- Ti2KCsBr8 in P-1, triclinic: r2SCAN+U+rVV10 energy above hull 108 meV/atom, density 3.46 g/cm³
- ZnIrFeNb in F-43m, cubic: DFT-r2SCAN energy above hull 77 meV/atom, cohesive energy 5.20 eV/atom, density 11.73 g/cm³, formation energy with spin-orbit coupling -0.276 eV/atom
- Ru3ZrRa4O12 in R-3m, rhombohedral: DFT-r2SCAN energy above hull 0.0 meV/atom, cohesive energy 5.61 eV/atom, density 8.45 g/cm³, formation energy with spin-orbit coupling -2.381 eV/atom
- H4N2SO2 in Fdd2, orthorhombic: r2SCAN+rVV10 energy above hull 144 meV/atom, cohesive energy 3.71 eV/atom, density 1.94 g/cm³; vs experiment: density 1.807 g/cm³
- Mo3TlRb2F12 in C2/m, monoclinic: r2SCAN+U energy above hull 16 meV/atom, density 4.36 g/cm³, formation energy with spin-orbit coupling -2.761 eV/atom
- C15H11BrO3S in P-1, triclinic: r2SCAN+rVV10 energy above hull 270 meV/atom, cohesive energy 5.10 eV/atom, density 1.81 g/cm³
- C3H5BrCuN3S in P21/c, monoclinic: r2SCAN+rVV10 energy above hull 227 meV/atom, cohesive energy 4.25 eV/atom, density 2.51 g/cm³
- C13H22N2O2 in P-1, triclinic: r2SCAN+rVV10 energy above hull 86 meV/atom, cohesive energy 4.54 eV/atom, density 1.31 g/cm³
- NiTlKCl6 in P-31c, trigonal: r2SCAN+U+rVV10 energy above hull 15 meV/atom, density 3.48 g/cm³, formation energy with spin-orbit coupling -1.221 eV/atom
- ScNa3Sb2Te6 in C2/m, monoclinic: r2SCAN+rVV10 energy above hull 0.0 meV/atom, cohesive energy 3.18 eV/atom, density 5.13 g/cm³, formation energy with spin-orbit coupling -0.815 eV/atom
- C8H6AgF6N4P in Fdd2, orthorhombic: r2SCAN+rVV10 energy above hull 208 meV/atom, cohesive energy 4.87 eV/atom, density 2.43 g/cm³
- BaAgTeCl in P4/nmm: r2SCAN+rVV10 energy above hull 2 meV/atom, cohesive energy 4.01 eV/atom, density 5.93 g/cm³, formation energy with spin-orbit coupling -1.703 eV/atom
- SnP4O12 in C2/c, monoclinic: DFT-r2SCAN energy above hull 32 meV/atom, cohesive energy 5.15 eV/atom, density 3.57 g/cm³, formation energy with spin-orbit coupling -2.155 eV/atom
- ordered Ga0.2Al0.8Sb in Imm2, orthorhombic: r2SCAN+rVV10 energy above hull 2 meV/atom, cohesive energy 3.43 eV/atom, density 4.50 g/cm³, formation energy with spin-orbit coupling -0.228 eV/atom
- TcAg2F7 in C2/c, monoclinic: DFT-r2SCAN energy above hull 9 meV/atom, cohesive energy 3.70 eV/atom, density 5.36 g/cm³
- CrCs2Br2Cl2 in Cmce, orthorhombic: r2SCAN+U+rVV10 energy above hull 0.0 meV/atom, density 3.91 g/cm³
- ScBaKCl6 in P-31c, trigonal: r2SCAN+rVV10 energy above hull 57 meV/atom, cohesive energy 4.29 eV/atom, density 2.59 g/cm³
- GaIrFeZr in F-43m, cubic: DFT-r2SCAN energy above hull 196 meV/atom, cohesive energy 5.58 eV/atom, density 11.05 g/cm³, formation energy with spin-orbit coupling -0.496 eV/atom
- NdSO4Cl in P21/c, monoclinic: DFT-r2SCAN (remark: 4f levels left out) energy above hull 0.0 meV/atom, density 4.38 g/cm³
- GaSrSiH in P3m1, trigonal: DFT-r2SCAN energy above hull 0.0 meV/atom, cohesive energy 3.42 eV/atom, density 4.13 g/cm³
- GaBaF5 in P212121, orthorhombic: DFT-r2SCAN energy above hull 0.0 meV/atom, cohesive energy 4.85 eV/atom, density 5.14 g/cm³
- C10H16CuIN4S2 in C2/c: r2SCAN+rVV10 energy above hull 179 meV/atom, cohesive energy 4.38 eV/atom, density 1.97 g/cm³, formation energy with spin-orbit coupling -0.101 eV/atom
- C4H12Cl4Se2Te in P21/c, monoclinic: r2SCAN+rVV10 energy above hull 27 meV/atom, cohesive energy 3.45 eV/atom, density 2.51 g/cm³, formation energy with spin-orbit coupling -0.313 eV/atom
- Li3(NH3)12AsSe4 in I-43m: r2SCAN+rVV10 energy above hull 0.0 meV/atom, cohesive energy 3.32 eV/atom, density 1.90 g/cm³
- In2Se5 in C2/c, monoclinic: r2SCAN+rVV10 energy above hull 21 meV/atom, cohesive energy 3.15 eV/atom, density 5.35 g/cm³
- GdTlOSe in P4/nmm, tetragonal: r2SCAN+rVV10 energy above hull 41 meV/atom, cohesive energy 5.28 eV/atom, density 8.54 g/cm³
- Ba4P2S in Fd-3m, cubic: r2SCAN+rVV10 energy above hull 153 meV/atom, cohesive energy 4.20 eV/atom, density 3.65 g/cm³
- Zn2Ba2As2O in C2/m, monoclinic: DFT-r2SCAN energy above hull 0.0 meV/atom, cohesive energy 3.63 eV/atom, density 5.95 g/cm³
- NiKAsCl6 in P312, trigonal: r2SCAN+U+rVV10 energy above hull 57 meV/atom, density 2.69 g/cm³
- InCs3S3 in C2/m, monoclinic: r2SCAN+rVV10 energy above hull 0.0 meV/atom, cohesive energy 3.35 eV/atom, density 3.94 g/cm³
- UScBa2O6 in Fm-3m, cubic: r2SCAN+U (remark: One compound that might be among its lowest competing phases, Ba17U11O42 (from the Materials Project, space group P-1, with 70 atoms in its primitive cell), went uncalculated, so the energy above the hull may be too low) energy above hull 0.0 meV/atom
- NpLiNSe in R-3m, rhombohedral: DFT-r2SCAN energy above hull 37 meV/atom, cohesive energy 4.93 eV/atom, density 8.05 g/cm³, formation energy with spin-orbit coupling -1.623 eV/atom